Computed values

When Ag4Sn2Se5 (R-3m, No. 166) is calculated with r²SCAN+rVV10, the theoretical band gap in the presence of spin-orbit coupling is 0.00 eV.

We ran r2SCAN on ScRhAl (Imma, No. 74) and found that its volume per atom is 16.5 Å3/atom.

We ran LDA on BiInO3 (R3c, No. 161) and found that its theoretical E_g (direct) is 3.235 eV.

We ran r2SCAN on Ba4InGe3 (Pmm2) and found that its nearest-neighbour Ge–Ge distance is 2.71 Å, its shortest In–Ge bond length is 2.79 Å, its shortest Ba–Ge bond length is 3.48 Å and its shortest Ba–In bond length is 3.53 Å.

We ran r2SCAN on La2Ga3Sn3 (Pmmm, No. 47) and found that its ε_2 at 0.5 eV excluding the intraband (Drude) term is 66, its ε_2 at 0.75 eV excluding the intraband (Drude) term is 58, its ε_2 at 1 eV excluding the intraband (Drude) term is 53, its ε_2 at 1.25 eV excluding the intraband (Drude) term is 45, its ε_2 at 1.5 eV excluding the intraband (Drude) term is 40 and its ε_2 at 2 eV excluding the intraband (Drude) term is 25.

We ran r2SCAN on Y3MnTe (P21/m, No. 11) (remark: With all its spins parallel, the crystal lies 150 meV per spin above this order in r2SCAN+rVV10, which is far less than in the model. So its spins don't follow the model, and none of these values can be relied on) and found that its spin-wave velocity along the slowest direction is 41 km/s.

When Li on Ca's site in SrCa3Te4 (Cmmm) (site 4f at 0.25 0.25 0.5, in the growth that favours it most) is calculated with r²SCAN+rVV10 with HSE06 band edges (remark: further charges may be stable), the defect formation energy at mid-gap is 0.05 eV.

We ran HSE06 on N on S's site in CuPdSbS3 (P212121) (site 4a at 0.22 0.13 0.91) and found that its (0/-1) thermodynamic transition level above the valence band edge is 0.03 eV and its (0/-1) thermodynamic transition level below the conduction band edge is 1.32 eV.

When RbCdCO3F (P-6c2) is measured, the volume is 15.23 Å³/atom (293 K, diffraction). When RbCdCO3F (P-6m2) is calculated with r2SCAN, the volume per atom is 14.7 Å3/atom.

We ran r2SCAN on a self-localized hole in InGa3N4 (Cm, No. 8) (remark: no self-trapped carrier was found) and found that its energy gain of the trapped state over the delocalized state is 0.00 eV.

We ran r²SCAN+rVV10 on CsKGeSe2S (C2/m, No. 12) and found that its heat of formation is -1.07 eV per atom.

When NiRhF6 (P312, No. 149) is calculated with r²SCAN+U, the shear modulus μ is 40.8 GPa, the modulus of elasticity in tension is 105 GPa, the Poisson's ratio ν is 0.29, the ρ is 4.99 g/cc, the inverse volume compressibility is 81.9 GPa and the Ranganathan–Ostoja-Starzewski anisotropy index is 0.49.

When IrRhCdPb (F-43m, No. 216) is calculated with LDA, the D(E) averaged from about 0.2 eV below to about 0.2 eV above E_F is 0.674 states/eV per atom and the average band velocity magnitude at E_F is 3.628 10⁵ m/s.

When Zn9Ga4Te11 (Pmm2, No. 25) is calculated with r²SCAN+rVV10 with independent particles and HSE06's gap, where absorption reaches 1 per μm (remark: 0.35 eV above the gap), the threshold energy hν for an absorption coefficient of 1 per micron is 1.26 eV.

We ran HSE06 with spin–orbit coupling on conduction-band electrons in HfZrO4 (P4/nbm, No. 125) and found that its peak τ-scaled power factor σS²/τ at 300 K is 3.7 ×10¹⁰ W/(m K² s), its peak τ-scaled power factor σS²/τ at 600 K is 9.8 ×10¹⁰ W/(m K² s) and its peak τ-scaled power factor σS²/τ at 900 K is 17 ×10¹⁰ W/(m K² s).

When Y2MnPdO6 (P21/c, No. 14) is calculated with r²SCAN+U, the rms displacement of Y along the a axis at 298 K is 0.071 Å, the RMS atomic displacement (Y, b axis, 298 K) is 0.063 Å, the Y c-axis RMS displacement at 298 K is 0.075 Å, the rms displacement of Mn along the a axis at 298 K is 0.058 Å, the RMS atomic displacement (Mn, b axis, 298 K) is 0.056 Å and the Mn c-axis RMS displacement at 298 K is 0.058 Å.